Calculated properties

| crystal | space group | method | result | measured |
|---|---|---|---|---|
| monoclinic Na2TiSe3 | P21/m | hybrid DFT (HSE06) | computed minimum direct energy gap 1.48 eV; computed electronic band gap Eg with SOC included 1.33 eV | - |
| cubic NaCaCrH6 | F-43m | hybrid DFT (HSE06) | computed minimum direct energy gap 4.86 eV | - |
| PdSe2 | C2/c | hybrid DFT (HSE06) | computed minimum direct energy gap 0.75 eV; computed electronic band gap Eg with SOC included 0.70 eV | PdSe2 (layered pentagonal, Pbca): band gap 0.5 eV (optical transmission and reflection) |
| orthorhombic LaGaOS2 | Pca21 | hybrid DFT (HSE06) | computed minimum direct energy gap 3.57 eV; computed electronic band gap Eg with SOC included 3.53 eV | LaGaOS2 (Pbcm): band gap 3.0 eV (diffuse reflectance) |
| hexagonal Ce2O3 | - | r²SCANh | computed minimum direct energy gap 2.07 eV | band gap 2.4 eV (optical measurement) |
| Sr2CmNbO6 | P21/c | hybrid DFT (HSE06) | computed minimum direct energy gap 4.05 eV; computed electronic band gap Eg with SOC included 3.53 eV | - |
| monoclinic ZrO(NO3)2 | P21/c | r²SCAN+rVV10 | computed minimum direct energy gap 2.91 eV | - |
| monoclinic MgHg(SO4)2 | C2/m | hybrid DFT (HSE06) | computed minimum direct energy gap 4.80 eV; computed electronic band gap Eg with SOC included 4.59 eV; computed SOC-corrected minimum direct gap 4.81 eV | - |